DFT results

formula, symmetry, system, theory, remark, result, expt.
CsTlIBr, R3m, -, HSE06, -, theoretical bandgap energy 3.86 eV, -
hexagonal EuAgSb, P6_3/mmc, -, r2SCAN+rVV10, -, principal EFG component Vzz at the Sb site -14.1 ×10²¹ V/m²; EFG asymmetry parameter η at the Sb site 0.00; absolute value of eQV_zz/h at the antimony nucleus 185 MHz; frequency of the uppermost Sb NQR line 55.5 MHz, -
hexagonal CsGdO2, P6_3/mmc, -, HSE06, -, theoretical minimum direct band gap 4.20 eV, -
A15 Cr3Pt, -, -, HSE06, "doubtful: a missing or small moment may come from starting with too little spin, or none", volume 12.2 A^3/atom, volume = 13.03 Å³/atom (diffraction)
trigonal CoCr4Te8, P-3m1, -, HSE06, -, theoretical bandgap energy 0.00 eV, -
monoclinic Y2CoPtO6, P2_1/c, -, r2SCAN+U, -, volume 11.6 A^3/atom, -
tetragonal TiPdNi2Ge2, P4mm, -, PBEsol, -, wavenumber of the lowest-lying optical phonon at the Brillouin zone centre (negative if imaginary) 82.86 cm⁻¹, -
tetragonal Sr2Zn3InGa4, P-4m2, -, r²SCAN, -, L* (CIELAB colour) 79; CIELAB a* -2; b* value 0.00; metric chroma C*ab 2, -
ScCrOS2, Pnma, -, r²SCAN, -, crystal density 3.79 g/cm3; formation energy with respect to competing phases 124 meV atom⁻¹; cohesive energy 5.32 eV per atom, -
trigonal Bi2SiN2O2, P-3m1, using the Bi2CN2O2 cell parameters, SCAN, -, me* 0.60 m_0, -
monoclinic zinc diarsenide, -, -, GW (G₀W₀@r2SCAN), -, theoretical bandgap energy 1.00 eV, band gap = 0.92 eV
SnGe5N8, F-43m, -0.8% biaxial strain in the (001) plane, PBEsol, -, wavenumber of the lowest-lying optical phonon at the Brillouin zone centre (negative if imaginary) 147.2 cm⁻¹; average lattice thermal conductivity at 300 K 32.53 W/(m K); lattice thermal conductivity κ⊥ (normal to c) at 300 K 32.15 W/(m K); lattice thermal conductivity in the c direction at 300 K 33.28 W/(m K); mean κ_lat of the monoisotopic crystal at T = 300 K 34.27 W/(m K), -